Computed values

At the HSE06 level, Sb2Te5 (space group #43) (at the lattice parameters of As2Te5) (remark: doubtful: it relaxed to a cell whose proportions differ from the given one's by over 8%) shows a theoretical band gap of 1.77 eV.
According to r2SCAN+U, Li2FeAuO4 (space group P2/m) has a theoretical band gap of 0.31 eV.
According to HSE06, CsLiSe (space group #187) has a theoretical band gap of 2.93 eV.
According to AM05, SnSi3 (space group P3m1) (at 4 GPa) has a theoretical band gap of 0.00 eV.
At the r2SCAN level, FrSr(BH4)3 (space group #18) shows a theoretical band gap of 6.22 eV.
According to HISS, Mn4P3 (space group #12) (at the lattice parameters of Mn4As3) has a theoretical band gap of 0.00 eV.
At the HSE06 level, LiSAF (LiSrAlF6) (space group #163) shows a theoretical band gap of 9.75 eV. Experimentally, it has an optical gap of 10.4 eV (optical absorption edge).
According to PBE0, SnHg2ZnTe4 (space group #160) (remark: doubtful) has a theoretical band gap of 1.46 eV.
At the r2SCAN level, Ag5Zn6Ga (space group Immm) shows a theoretical band gap of 0.00 eV.
According to HSE06, Ag2TiV2Te6 (space group #12) has a theoretical band gap of 0.00 eV.
According to HSE06, K4CdNp3O12 (space group Im-3m) has a theoretical band gap of 3.43 eV.
According to mTASK, La3AlO (space group #221) (at the lattice parameters of La3SnO) has a theoretical band gap of 0.00 eV.
According to DD-RSH-CAM, Ni6ZnCdO14 (space group #146) has a theoretical band gap of 3.08 eV.
According to HSE06+D3, CaCd3(OH)S3Cl (space group #26) has a theoretical band gap of 2.38 eV.
At the HSEsol level, Co2RhNi3Cd6 (space group #71) shows a theoretical band gap of 0.00 eV.
According to HSE06, CrTa6O16 (space group #6) has a theoretical band gap of 1.95 eV.
At the vdW-DF2 level, In3AlP3Sb (space group #25) shows a theoretical band gap of 0.00 eV.
According to r2SCAN0, SrB6 (space group Pm-3m) has a theoretical band gap of 1.13 eV. Measurements on SrB6 (Pm-3m) find a band gap of 1.15 eV (cubic hexaboride, single crystal, ARPES).
According to HSE06, BaCu6Te6S (space group #3) has a theoretical band gap of 0.22 eV.
At the r2SCAN+rVV10 level, Hg4Te3S (space group P-4m2) shows a theoretical band gap of 0.00 eV.
According to HSE06, EuSnI4 (space group #10) has a theoretical band gap of 2.56 eV.
According to HSE06, Ba8Nb7O24 (space group P3m1) has a theoretical band gap of 0.00 eV.
At the LDA level, beta-Sn (space group I41/amd) (-1% uniaxial strain along [001]) shows a theoretical band gap of 0.00 eV. When unstrained Sn (I41/amd) is measured, the band gap is 0 eV (a metal, no gap).
At the r2SCAN0 level, BiSbTeSe2 (space group #160) shows a theoretical band gap of 1.53 eV. In experiments on BiSbTeSe2 (alloy, R-3m), the band gap is 0.16 eV (300 K, onset of infrared transmittance).